Computed values

According to LDA, hexagonal W$_{3}$Se$_{2}$Te$_{4}$ [P$\bar{6}$m2] ((0001) in-plane biaxial strain of +2%) has a calculated smallest direct gap of 0.161 eV.
At the LC-ωPBE level, tetragonal B$_{4}$CO$_{4}$ [I$\bar{4}$] (under an applied pressure of 5 GPa) shows a calculated smallest direct gap of 12.99 eV.
At the PBEsol level, tetragonal Al$_{3}$PSb$_{2}$ [I$\bar{4}$m2] shows a calculated smallest direct gap of 0.771 eV.
At the HSE06 level, monoclinic ZnSc$_{2}$GeN$_{4}$ [Pm] shows a calculated smallest direct gap of 2.354 eV.
According to DSH, Te4Sb3AsCl4 [Cm] has a calculated smallest direct gap of 1.247 eV.
According to PBEsol, RbK4CuAs2 [R-3m] (on the lattice of RbK4CuSb2) has a calculated smallest direct gap of 0.389 eV.
At the PBEsol level, tetragonal Cs$_{2}$PbCl$_{4}$Br$_{2}$ [I4/mmm] (in the Cs$_{2}$GeCl$_{4}$Br$_{2}$ lattice) shows a calculated smallest direct gap of 0.585 eV.
According to LDA (VWN), rhombohedral BaBi$_{2}$O$_{4}$ [R$\bar{3}$m] has a calculated smallest direct gap of 2.093 eV.
At the PBE0 level, monoclinic LiPO$_{2}$ [P2$_{1}$/m] shows a calculated smallest direct gap of 5.579 eV.
According to GW (G0W0 from r2SCAN), orthorhombic CdZnTe$_{2}$ [Pmm2] (+2% biaxial strain parallel to (001), zero out-of-plane strain) has a calculated smallest direct gap of 1.741 eV.
According to r2SCAN+rVV10, monoclinic Lu$_{2}$NbBiO$_{8}$ [C2] has a calculated smallest direct gap of 2.111 eV.
According to HSE06, monoclinic Cu$_{4}$Zr$_{2}$Se$_{3}$S$_{3}$ [Cm] ((001) in-plane biaxial strain of -3%) has a calculated smallest direct gap of 1.177 eV.
At the B3LYP level, monoclinic GaCl (gallium monochloride) [C2/m] (+3.6% [100]/[010] shear strain) shows a calculated smallest direct gap of 1.708 eV.
According to HSEsol, BeZn3S4 [P-43m] (+1.6% uniaxial strain along [001]) has a calculated smallest direct gap of 3.828 eV.
According to HSE06, MgZn2As2 [P-3m1] (on the lattice of MgZn2P2) has a calculated smallest direct gap of 1.859 eV.
At the HSE06 level, cubic Na3Sb [Fm-3m] (+1% uniaxial strain along [001], other dimensions held) shows a calculated smallest direct gap of 1.045 eV, an energy relative to the unstrained cell of -0.218 meV/atom and a uniaxial stress, positive in tension of 0.275 GPa. When Na3Sb (hexagonal, P63/mmc) is measured, the band gap is 1.1 eV (n-type photocathode).
According to WC+SOC, trigonal SrCu$_{2}$S$_{2}$ [P$\bar{3}$m1] has a calculated smallest direct gap of 0.751 eV.
At the TASK level, orthorhombic Ba$_{2}$SrO$_{3}$ [Immm] (+1.5% uniaxial deformation along [010]) shows a calculated smallest direct gap of 3.746 eV.
According to Hartree-Fock, Be5STe4 [Imm2] has a calculated smallest direct gap of 7.701 eV.
According to HSE06, orthorhombic AcBr$_{2}$I [Cmcm] has a calculated smallest direct gap of 4.034 eV.
At the HSE06 level, tetragonal Cs$_{5}$CuO$_{2}$Te [P4/mmm] (under an applied pressure of 1.5 GPa) shows a calculated smallest direct gap of 1.996 eV.
According to r2SCANh, hexagonal magnesium boron nitride ((0001) in-plane biaxial strain of +0.75%) has a calculated smallest direct gap of 2.421 eV, an energy relative to the unstrained cell of 0.968 meV/atom and a mean in-plane stress, positive in tension of 1.661 GPa.
According to r2SCAN-L, orthorhombic Ga$_{3}$Al$_{2}$AsSb$_{4}$ [Imm2] (-0.75% uniaxial deformation along [010]) has a calculated smallest direct gap of 0.545 eV.
At the evGW@r2SCAN level, h-boron nitride (+4.5% [0001]/[1$\bar{1}$00] shear strain) shows a calculated smallest direct gap of 7.112 eV. Experimentally, BN (hexagonal (h-BN), P63/mmc) has a smallest direct gap of 6.45 eV (film, doped, 300 K, photocurrent excitation spectroscopy).
According to evGW0@r2SCAN, HgScAlSe2Te2 [C2] (on the lattice of HgAlGaSe2Te2) has a calculated smallest direct gap of 2.242 eV.
According to TASK, orthorhombic indium vanadate (-0.8% uniaxial deformation along [100]) has a calculated smallest direct gap of 4.075 eV.
According to LDA, rhombohedral TiSnPtS$_{6}$ [R3] ((0001) in-plane biaxial strain of -2.4%) has a calculated smallest direct gap of 0.961 eV.
According to evGW@r2SCAN, orthorhombic SnPbGe$_{4}$Si$_{10}$ [Amm2] ((010) in-plane biaxial strain of -0.75%) has a calculated smallest direct gap of 0.834 eV.
According to rev-vdW-DF2, PtSi2O4 [P21/c] has a calculated smallest direct gap of 0.894 eV.
At the HSE06 level, triclinic Cu$_{2}$InAlS$_{2}$Se$_{2}$ [P1] (under an applied pressure of 6 GPa) shows a calculated smallest direct gap of 2.079 eV and a hole mass (harmonic mean over directions) of 0.471 m_e.
According to PBEsol, tetragonal CuGa$_{2}$AsS$_{2}$ [I$\bar{4}$m2] (remark: doubtful: the gap is so narrow that the bands may be crossed or inverted) has a calculated smallest direct gap of 0.046 eV.
At the GW (G0W0 from PBEsol) level, orthorhombic In$_{2}$Al$_{2}$AsSb$_{3}$ [Pmm2] (in the In$_{2}$Ga$_{2}$AsSb$_{3}$ lattice) shows a calculated smallest direct gap of 0.840 eV.